{"formula": "L12 Pd3Pb", "case": "compare: elements", "xc": "RPBE", "volume in RPBE [Å³ per atom]": 17.90, "formation energy in RPBE [eV per atom]": -0.275, "lab value": "volume 16.16 Å³/atom (diffraction), formation enthalpy -118 kJ/mol (by direct synthesis calorimetry)"}